Simulation summary

Q: What does r2SCAN+D3(BJ) give for Hf2GeS4Se2 in Cm?
A: The lowest zone-center optical phonon frequency (negative if imaginary) is 57.41 cm^-1.

Task: estimate the r2SCAN+rVV10 result for the (110) ordered Mg₀.₅Zn₀.₅Te surface in I4̄2d, No. 122 (top layer Te, then MgZn, from the bulk band edges).
Answer: E_vac − E_CBM 3.31 eV

Q: What does HSE06+SOC give for Ca2AgSi3 in Fmmm?
A: The thermoelectric power of the undoped crystal at room temperature with density-of-states scattering is -2 μV/K, the thermoelectric power of the undoped crystal at 600 K with density-of-states scattering is -6 μV/K and the thermoelectric power of the undoped crystal at 900 K with density-of-states scattering is -8 μV/K.

Task: estimate the r2SCAN result for Ti4In5Al in P4/m.
Answer: magnetic moment 0.00 μB per atom

Task: estimate the r2SCAN+rVV10 result for SbTeCl in P3m1, No. 156.
Answer: average electron effective mass 0.20 mₑ

Task: estimate the DSH result for Al₂Ge₂O₇ in C2/m, No. 12 (under 9 GPa pressure).
Answer: calculated Eg 7.74 eV

Task: estimate the r2SCAN result for the (101̄) Y₆P₅Se surface in C2/m, No. 12 (top layer Y₆P₅Se, then Y₆P₅Se).
Answer: half the trace of the surface stress tensor (tensile positive) 1.5 N/m

Q: What does r2SCAN give for orthorhombic Nd₂TiO₅?
A: The one-dimensional r.m.s. amplitude of vibration of neodymium atoms at 0 K is 0.032 Å, the one-dimensional r.m.s. amplitude of vibration of titanium atoms at 0 K is 0.038 Å and the one-dimensional r.m.s. amplitude of vibration of oxygen atoms at 0 K is 0.056 Å.

Q: What does r2SCAN give for Nb₂Co₇ in Fmmm, No. 69?
A: The (ρλ)_max (worst transport axis) is 15.1 ×10⁻¹⁶ Ω m² and the degree of spin polarization of the current is 31 %.

Task: estimate the PBEsol+DMFT result for Co₃Zn in R3̄m, No. 166.
Answer: largest paramagnetic-state d-shell local moment at long times 0.686 Bohr magnetons, largest instantaneous d-electron local moment 1.579 Bohr magnetons and quasiparticle mass enhancement 1/Z 2.087

Task: estimate the r2SCAN result for Np-237 Moessbauer spectrometry of K₄AgNp₃O₁₂ in Im3̄m, No. 229.
Answer: chemical isomer shift of neptunium with respect to NpAl₂ -61 mm/s

Task: estimate the PBEsol result for SnTe in P4₂/mmc, No. 131 (in the PtTe lattice).
Answer: mean Fermi velocity ⟨vF⟩ 7.710 10⁵ m/s, unscreened plasma energy averaged over polarisation directions 5.744 eV, basal-plane Drude plasma energy ħω_p 5.624 eV, bare c-axis plasma frequency ωp,c 5.976 eV, ρ0λ averaged over transport directions 12.99 10⁻¹⁶ Ω m² and product of resistivity and electron mean free path in the ab plane 13.61 10⁻¹⁶ Ω m²

Q: What does r2SCAN+rVV10 give for Ca₂LaSe₃ in P3̄m1, No. 164?
A: The shear modulus μ is 37.0 GPa, the elastic modulus (E) is 92.1 GPa, the Poisson's ratio σ is 0.24, the ρ is 4.76 g/cc, the B is 60.1 GPa and the A^U is 1.0.

Q: What does r2SCAN+rVV10 with HSE06 band edges give for Se-site N (N(Se)) in PtTeSe₄ in C2/m, No. 12 (Wyck. 4i, x/a = 0.13, y/b = 0, z/c = 0.35)?
A: The acceptor ionization energy (0/−) is 0.01 eV and the charge-state transition level (0/−) under the CBM is 0.42 eV.

Q: What does r2SCAN give for VPdPt2 in I4/mmm?
A: The principal EFG component Vzz at the Pd site is -7.78 ×10²¹ V/m² and the EFG asymmetry (Pd) is 0.02.

Q: What does r2SCAN give for BaAgAu₂Ga₂ in P3̄m1, No. 164 (remark: metallic, and in good metals electrons carry most of the heat)?
A: The Pugh's ratio B/G is 2.75, the longitudinal elastic wave velocity (vl) is 3.28 km s⁻¹, the transverse wave speed cT is 1.62 km s⁻¹, the average acoustic velocity is 1.82 km s⁻¹, the ΘD is 192 K and the minimal lattice thermal conductivity (k_min) is 0.45 W/m·K.

Task: estimate the r2SCAN+SOC result for ordered Ga₁.₅Al₀.₅O₃ in P1̄, No. 2.
Answer: r²SCAN energy gap with spin-orbit interaction 3.48 eV
Experimentally, Ga1.5Al0.5O3 (alloy, monoclinic beta, C2/m) has a band gap of 5.15 eV (film, XPS energy loss onset).

Task: estimate the evGW@r2SCAN result for PbZrO₃ in R3̄c, No. 167 (in the BaZrO₃ lattice).
Answer: calculated Eg 3.50 eV

Task: estimate the r2SCAN result for Cu₃Zn₂Ga in Cmmm, No. 65.
Answer: volume 12.6 Å3/atom

Task: estimate the AM05+SOC result for L12 Fe₃Ga.
Answer: average DOS within approximately ±0.2 eV of the Fermi level 0.504 states/eV per atom, maximum atom-resolved spin moment 2.353 Bohr magnetons and max. abs. orbital moment on a single atom 0.066 Bohr magnetons
In experiments on Fe3Ga (Fm-3m), the ordered moment is 2.18 μB (for Fe, 298 K, site D).

Q: What does PET-OMat-S (machine-learned potential) give for Ga₂AlN₃ in C222, No. 21?
A: The VRH shear modulus G is 112.1 GPa, the Young's modulus (Voigt–Reuss–Hill average) is 277.3 GPa, the polycrystalline Poisson's ratio ν (Hill average) is 0.236, the Vickers hardness HV from an empirical formula is 16.93 GPa, the polycrystalline longitudinal elastic wave velocity vl is 8.002 km s⁻¹ and the S-wave velocity of the polycrystalline material is 4.702 km s⁻¹.

Task: estimate the r2SCAN result for SrRh3Sn2 in P6/mmm.
Answer: plasma energy 4.01 eV, r.m.s. Fermi speed 6.22 ×10⁵ m/s, resistivity–mean free path product (ρλ) 20.7 ×10⁻¹⁶ Ω m², lowest Drude plasma frequency 2.38 eV, maximum plasma frequency 6.07 eV and resistivity × MFP along the best axis 9.91 ×10⁻¹⁶ Ω m²

Q: What does r2SCAN shifted to the HSE06 gap give for ordered AuGaSe₁.₅S₀.₅ in C2, No. 5?
A: The calculated absorption onset relative to the band gap is 0.18 eV, the E_onset (direct absorption, α = 10/μm) is 2.92 eV, the direct absorption coefficient at 589 nm is 0.00 per μm and the ideal solar cell efficiency for a 0.5 μm thick absorber with direct absorption only is 12.5 %.

Q: What does r2SCAN give for the (101̄0) BaNb₄O₁₁ surface in P6₃22, No. 182 (top layer a half-occupied layer of Nb₂O₂, then 2 O and 2 O, from the bulk band edges)?
A: The E_vac − E_VBM is 8.41 eV.